Simulation summary

Within DFT-PBEsol, BaBe2N2 (I4/mcm) (remark: without LO-TO splitting) is found to have a highest zone-center phonon frequency of 1011 cm⁻¹. Within DFT-PBE, W2VCrN4 (P2/m) (1 + 1 superlattice) is found to have a density of 11.63 g/cm³, a mean distance to the nearest neighbour of 2.112 Å, a lattice constant a of 4.831 Å, a lattice constant b of 2.807 Å, a lattice constant c of 5.544 Å and a β of the conventional cell of 90.01 °. When unstrained Sn (I41/amd) is measured, the Young's modulus is 55 GPa (polycrystal, rolled). When unstrained Sn (body-centred tetragonal, I41/amd) is measured, the shear modulus is 19 GPa. When unstrained Sn (tetragonal, I41/amd) is measured, the Poisson's ratio is 0.33 (298 K). gray tin (elemental tin) (-1.6% axial strain in the [110] direction) was studied in DFT-PBEsol, where its density of states within about 0.2 eV of the Fermi level equals 0.067 states/eV per atom, its shear modulus (Hill average) equals 22.05 GPa, its Young's modulus (Hill average) equals 56.68 GPa, its energy relative to the unstrained cell equals 1.509 meV/atom, its uniaxial stress, positive in tension equals -0.989 GPa and its Poisson's ratio (Hill average) equals 0.285. NbSBr2 (#5) was studied in r2SCAN+D4, where its density-of-states mass of the electrons equals 3.94 mₑ, its electrons' least distance to the next band, among the states near their edge equals 0.04 eV, its electron mass in the lightest direction equals 0.87 mₑ, its electron mass in the heaviest direction equals 8.84 mₑ, its electrons' distance to the next band at their edge equals 0.41 eV and its density-of-states mass of the holes equals 22.08 mₑ. A free-standing 2D crystal of yttrium monochloride was studied in vdW-DF2, where its density of states within about 0.2 eV of the Fermi level equals 1.756 states/eV per atom. YP12I3 (#2) was studied in r2SCAN+rVV10 (remark: or more), where its hole mass in the heaviest direction equals 50 mₑ. Rb2MgCl2F2 (#139) was studied in r2SCAN+rVV10, where its volume equals 21 Å³ per atom. Ta2BSe2 (#164) was studied in DFT-PBE, where its density equals 8.91 g/cm³, its energy above competing phases equals 5 meV/atom, its cohesive energy equals 6.37 eV/atom and its states at Fermi level equals 0.37 per eV per atom. As measured, Li2CaGeO4 (I-42m) has a volume of 10.89 Å³/atom (diffraction). lithium calcium germanate (#121) was studied in DFT-PBEsol, where its volume equals 11 Å³ per atom. CaPb2P2 (#164) (at the lattice parameters of CaCd2P2) was studied in DFT-PBEsol, where its density of states within about 0.2 eV of the Fermi level equals 0.316 states/eV per atom. Within WC, RbO3Br (#160) (ε_biax = -1% in the (0001) plane) is found to have a volume of 18 Å³ per atom. Within r2SCAN+rVV10, ScCu2Si2 (#139) is found to have a net magnetic moment of 0.0 μB per atom.